Calculated properties

| compound | symmetry | system | measured | theory | V/N [Å³ per atom] |
|---|---|---|---|---|---|
| hexagonal Sc₄SnC₂Bi | P6̄m2, hexagonal | - | - | DFT-r2SCAN | 18.5 |
| hexagonal Hf₅FeSb₃ | P6̄2m, hexagonal | - | - | DFT-r2SCAN | 20.2 |
| CeMg | P4/mmm | - | CeMg (Pm-3m): volume = 29.61 Å³/atom (diffraction) | DFT-r2SCAN | 30.0 |
| triclinic Li₂FeW₂O₈ | P1̄, triclinic | - | - | r2SCAN+rVV10 | 10.4 |
| monoclinic KMgAuSe₂ | P2/c, monoclinic | - | - | DFT-PBEsol | 26.8 |
| orthorhombic Bi₃FeO₆ | Cmc2₁, orthorhombic | - | - | r2SCAN+U | 15.4 |
| tetragonal Mn₄Ni₅ | I4/m, tetragonal | - | - | DFT-PBEsol | 10.4 |
| trigonal CaMg₅As₄ | P3̄m1, trigonal | biaxial ε∥ = -3%, (101̄0) plane | - | DFT (LDA) | 20.5 |
| hexagonal Hf₂ScN | P6₃/mmc, hexagonal | biaxial ε∥ = -1.5%, (101̄0) plane | - | DFT-r2SCAN | 17.2 |
| rhombohedral Ti₄IrNi₃ | R3̄m, rhombohedral | biaxial ε∥ = -1.6%, (0001) plane | - | DFT-r2SCAN | 13.6 |
| A15 Nb3Sn | Pm-3n | +1% uniaxial strain along [111] | unstrained Nb3Sn (Pm-3n): volume = 18.42 Å³/atom (diffraction) | DFT-HSE06 | 18.4 |
| tetragonal MgMoO | P4/nmm, tetragonal | - | - | DFT-r2SCAN | 11.7 |
| Co4PtAl5 | P4/mmm | -0.8% biaxial strain in the (001) plane | - | SevenNet-l3i5 (machine-learned potential) | 12.1 |
| Hf3VO8 | R-3m | - | - | DFT-PBEsol | 10.1 |
| triclinic Ba₄LuYGa₂O₁₀ | P1̄, triclinic | - | - | DFT-r2SCAN | 16.3 |
| hexagonal SrInSn | P6̄m2, hexagonal | - | - | DFT-r2SCAN | 32.2 |
| hexagonal AuInBi | P6₃mc, hexagonal | - | - | DFT-PBEsol | 26.0 |
| orthorhombic Ti₂VCN₂ | Imm2, orthorhombic | - | - | DFT-PBEsol | 9.2 |
| Mg6Ti2NbPb3 | C2/m | - | - | HISS | 20.3 |
| tetragonal NaAgIn₂S₄ | I4̄, tetragonal | - | - | r2SCAN+rVV10 | 25.2 |
| ScMo2AlIn3 | Fmm2 | - | - | DFT-PBEsol | 18.8 |
| monoclinic Zr₂TiSnS₂Se₆ | Cm, monoclinic | 2:2 superlattice | - | r2SCAN+D3(BJ) | 24.4 |
| orthorhombic Nd₂Zn₅Pb | Cmcm, orthorhombic | - | volume = 21.12 Å³/atom (200 K, diffraction) | DFT-r2SCAN | 20.9 |
| monoclinic CSi₅ | P2/m, monoclinic | - | - | GFN1-xTB (tight binding) | 18.0 |